At the DFT-r2SCAN level, Ga4AlP2As3 [R3m] ((0001) plane strained biaxially by +1.5%) shows a V/N of 22.3 Å³ per atom.

At the DFT-r2SCAN level, PaSn4 [P4/mmm] shows a V/N of 25.9 Å³ per atom.

At the r²SCAN+rVV10 level, C19H7BF10O [P-1] shows a V/N of 10.3 Å³ per atom.

At the r²SCAN+rVV10 level, C10H10N2O3 [P21] shows a V/N of 9.2 Å³ per atom.

At the r²SCAN+rVV10 level, Sc3BiSb2 [Immm] shows a V/N of 25.7 Å³ per atom.

At the DFT-r2SCAN level, Y3Mg3Rh2Zn [P-62m] shows a V/N of 21.1 Å³ per atom.

According to DFT-r2SCAN, YPdIn [P-62m] has a V/N of 21.8 Å³ per atom.

According to r²SCAN+U, PtAu2CrO6 [Imma] has a V/N of 11.7 Å³ per atom.

According to SCAN+rVV10, ZrRuAl [P-62m] has a V/N of 16.8 Å³ per atom.

At the DFT-r2SCAN level, Hf2TaNbSi2 [Immm] shows a V/N of 17.7 Å³ per atom.

According to DFT-r2SCAN, Mg2SnHg2Se5 [R3m] has a V/N of 23.2 Å³ per atom.

According to r²SCAN+D3(BJ)+SOC, KScS2 [P63/mmc] has a V/N of 22.5 Å³ per atom. When KScS2 (R-3m) is measured, the volume is 22.76 Å³/atom (292 K, diffraction).

At the DFT-r2SCAN level, GeMo2N4 [R3m] shows a V/N of 10.8 Å³ per atom.

According to DFT-r2SCAN, Zr5Sn3S [P63/mcm] has a V/N of 21.1 Å³ per atom.

According to DFT-PBEsol, Ge2SnS2Te [P-3m1] has a V/N of 22.7 Å³ per atom.

According to SevenNet-l3i5 (machine-learned potential), Nb5Al [Cmmm] has a V/N of 18.0 Å³ per atom.